| Formula | Symmetry | Case | Method | Result | observed |
|---|---|---|---|---|---|
| alpha-GaN | - | +0.8% biaxial strain parallel to (11-20) | Stillinger-Weber (force field) | V/N 11.6 Å³ per atom | unstrained GaN (P63mc): volume = 11.52 Å³/atom (diffraction) |
| wurtzite AlN | - | +4.5% biaxial strain parallel to (0001) | DFT (PBEsol) | m_e* 0.27 m_0 | - |
| β-tin Si | I41/amd | - | WC | DOS within ~0.2 eV of E_F 0.354 states/eV per atom; ⟨v_F⟩ 12.69 10⁵ m/s; energy relative to the diamond cubic phase 216.2 meV/atom | - |
| ZrTaC2 | #123 | - | DFT (PBEsol) | V/N 11.7 Å³ per atom | - |